First-principles data

vanadium(II) bromide (VBr2) (#164) / r2SCAN+D3(BJ) / mean atomic volume: 25.6 Å³ per atom
CsOsWO6 (#74) / r²SCAN / mean atomic volume: 15.0 Å³ per atom
Sc6Ru3Pd2 (#71) / PET-OMat-S (machine-learned potential) / mean atomic volume: 18.3 Å³ per atom
Fe4Co9Al3 (Pm-3m) / OFR2 / mean atomic volume: 11.2 Å³ per atom
NiAg7 (#225) / PBEsol / mean atomic volume: 15.9 Å³ per atom
SrNi2TeO6 (#146) / r2SCAN+U / mean atomic volume: 11.8 Å³ per atom
ZrCoPtZn (#216) / rSCAN / mean atomic volume: 15.4 Å³ per atom
Ag2CdSnSeS3 (#7) / r2SCAN+rVV10 / mean atomic volume: 25.0 Å³ per atom
Y2B3C (#44) / PET-OMAD-S (machine-learned potential) / mean atomic volume: 11.1 Å³ per atom
γ-titanium aluminide (#123), +0.75% uniaxial strain along [110] / LDA / mean atomic volume: 15.4 Å³ per atom
TaCo4Ir (#216) / r²SCAN / mean atomic volume: 12.3 Å³ per atom
Mn4Ni15In (#123) / r²SCAN / mean atomic volume: 11.5 Å³ per atom
Cs2CaBrClI2 (Immm) / PBEsol / mean atomic volume: 41.1 Å³ per atom
LaLu2NbO7 (#63) / MACE-MPA-0 (machine-learned potential) / mean atomic volume: 13.5 Å³ per atom
Ti3Mo2Pt (#123), at 2 GPa / TM / mean atomic volume: 15.4 Å³ per atom
La2CrAl3 (P63/mmc) / r²SCAN / mean atomic volume: 22.5 Å³ per atom
Pd3Pt4Al2 (#12) / r²SCAN / mean atomic volume: 14.7 Å³ per atom
CePt2Al2 (P4/nmm) / r²SCAN (remark: doubtful) / mean atomic volume: 18.9 Å³ per atom
Na2AgTl3S6 (#12), +0.75% biaxial strain in the (001) plane / PET-MAD-S 1.6 (machine-learned potential) / mean atomic volume: 21.9 Å³ per atom
C14 Laves phase ScRe2 / r²SCAN / mean atomic volume: 17.1 Å³ per atom [observed: volume 17.23 Å³/atom (diffraction)]
Be3TiN3 (P63/mmc) / r²SCAN / mean atomic volume: 7.6 Å³ per atom
La4CrOS6 (#8) / r²SCAN / mean atomic volume: 22.3 Å³ per atom
Cu3Au2Al2 (#12) / r²SCAN / mean atomic volume: 14.1 Å³ per atom
MgCd2SeTe2 (#44) / PET-OMat-S (machine-learned potential) / mean atomic volume: 33.2 Å³ per atom
PbTmInCl6 (P-31c) / r2SCAN+rVV10 / mean atomic volume: 31.6 Å³ per atom
Hf4CuZnN2 (#187) / PBEsol / mean atomic volume: 14.9 Å³ per atom
TiNb2Mo3 (#65), +1.5% biaxial strain in the (010) plane / PBEsol / mean atomic volume: 16.1 Å³ per atom
Nb2CoAl4 (#8) / HSE06 / mean atomic volume: 15.6 Å³ per atom
C4H16Cl6N2Pt (#71), -0.8% uniaxial strain along [100] / r2SCAN+D3(BJ) / mean atomic volume: 13.2 Å³ per atom
Hf2RuN (#71) / PET-OMat-S (machine-learned potential) / mean atomic volume: 15.7 Å³ per atom
Y2PdSe (Cmcm) / r2SCAN+rVV10 / mean atomic volume: 23.1 Å³ per atom
Y6Zn2Ga (Immm) / r²SCAN / mean atomic volume: 26.7 Å³ per atom